[GGA-PBEsol] orthorhombic TiNb2 [Cmcm], -2% equibiaxial strain in (100): V/N = 16.8 Å³/atom
[r²SCAN] LiHfNiAl [F-43m]: ΔHf = -0.50 eV atom⁻¹
[r2SCAN+D4] FrNaSe [P4/nmm]: mean high-frequency relative permittivity = 3.999, static refractive index n(0) averaged over directions = 2.000, birefringence (ne − no) = -0.008
[r2SCAN+U] β-Ni2P2O7, (110) surface: specific surface energy = 0.61 J m⁻²
[r²SCAN] tetragonal Zr4RuRh3 [I4/mmm]: unscreened Drude plasma energy = 5.35 eV, lowest of the three principal unscreened plasma energies = 5.23 eV, lowest plasmon excitation energy = 11.49 eV, −ε′/ε″ (633 nm) = 0.09, solar absorptance at zero transmittance = 41 %, luminous transmittance T_lum for a 10 nm thin film = 34 %
[r2SCAN+rVV10] orthorhombic CsFe2Se3 [Cmcm]: high-frequency edge of the phonon DOS = 316 cm^-1, average phonon frequency ⟨ω⟩ = 147 cm^-1, TD derived from the average phonon frequency = 282 K, largest phonon band gap = 0 cm^-1, zero-point energy (ZPE) = 27.3 meV atom⁻¹, isochoric specific heat capacity (298 K) = 0.294 J g⁻¹ K⁻¹; vs measured: Debye temperature = 164 K (single crystal, calorimetric, T^3 term of the low-temperature specific heat)
[r²SCAN] Ca2NF [Fd-3m]: V/N = 15.4 Å³/atom
[r²SCAN] orthorhombic Y2AgGa3 [Fmmm]: V/N = 20.9 Å³/atom
[r²SCAN] monoclinic Sc6Si2AsSe3 [C2/m]: elastic stiffness constant C46 = -8.2 GPa
[r2SCAN+rVV10 with HSE06 band edges] monoclinic Ag2CdSnSe3S [Cm], Sr replacing Ag: (0/+) donor level above the valence band = 0.81 eV, donor ionization energy (0/+) = 0.01 eV
[LAK] hexagonal RbY2TlSe4 [P-6m2], -1% equibiaxial strain in (11-20) (remark: doubtful): me* = 0.76 m_e
[r2SCAN+U] mullite-type YMn2O5, for T = 600 K: cubic anharmonic force as a percentage of the harmonic force at classical thermal displacements = 19, four-phonon percentage of the total scattering rate of heat-carrying phonons = 6, coherence contribution to lattice thermal conductivity in percent = 12